Simulation summary

Crystal  Space group  Case  measured  Method  Remark  Result
chromium ferrite  Imma  -  -  r²SCAN  -  ΔE_f -1.88 eV/atom
gallium arsenide  -  -3% biaxial strain in the (001) plane  -  PBE+D4  -  total energy per atom referenced to zero strain 15.53 meV per atom; ⟨σ_∥⟩ (tension positive) -3.783 GPa
CsCl-type CaTl  Pm-3m  -  volume 28.47 Å³/atom (diffraction)  r²SCAN  -  volume per atom 28.7 A^3/atom
Zn2(TeO3)Cl2  Pccn  -  volume 19.34 Å³/atom (123 K, diffraction)  r2SCAN+D4  -  volume per atom 19.1 A^3/atom
Zr6SiSb2  P-62m  pH: 7  -  a Pourbaix diagram (r2SCAN, with tabulated energies of ions and oxides)  -  aqueous decomposition free energy ΔG_pbx at 0 V and pH 7 3.58 eV/atom; proportion of atoms other than O and H forming aqueous or gaseous species at 0 V and pH 7 0.0 %; volume ratio of oxygen-containing solid products to the parent phase at pH 7 and 0 V 1.2
beryllium  P63/mmc  -2.4% uniaxial strain along [0001]  -  optB88-vdW  doubtful  total energy per atom referenced to zero strain 5.238 meV per atom
Rh3H8  I4/mmm  -  -  r²SCAN  -  ΔE_f -0.03 eV/atom
Sr3Hg11Te2  R-3m  wavelength: 633, thickness: 10  -  r2SCAN+rVV10, from the optical spectrum  -  intraband plasma frequency 4.15 eV
Ca center in AlN  -  -  -  HSE06 with charge correction, and PBE+U band edges corrected to HSE06  -  defect level (VBM = 0) 1.246 eV
C40 chromium disilicide  -  +2.4% uniaxial strain along [0001]  unstrained CrSi2 (P6422): highest zone-centre phonon 456 cm⁻¹ (single crystal, 295 K, circularly polarised Raman)  PET-MAD-S 1.6 (machine-learned potential)  without LO-TO splitting  ω_max(Γ) 451 cm^-1
CuMnTeO6  C2  -  -  r²SCAN  -  volume per atom 10.7 A^3/atom
DyMg5CuAg3  R3m  -  -  r²SCAN  -  mass per unit volume 5.76 g/cm3; decomposition energy (negative if stable) 32 meV per atom; electronic DOS g(E_F) 0.32 per eV per atom
ordered Ga0.5Al0.5N  R3m  -  -  GGA-PBEsol  -  polycrystalline shear wave velocity 4.849 km/s; elastic-constant Debye temperature T_D 722.7 K
Heusler ScCu2In  -  -  -  DFT-LDA  -  electronic density of states near the Fermi level (within about 0.2 eV) 0.346 states/eV per atom; Fermi-surface average of v_F 6.168 10⁵ m/s; G_H 55.32 GPa; polycrystalline Young's modulus (Hill) 144.4 GPa; elastic tensor component C11 162.3 GPa; elastic tensor component C12 104.4 GPa
Ca3Ni7Si2  R-3m  -  -  r²SCAN  -  magnetic moment per atom 0.00 μB per atom
wurtzite indium antimonide  P63mc  started as wurtzite  -  r2SCAN+rVV10  -  E − E_ZB 11.88 meV per atom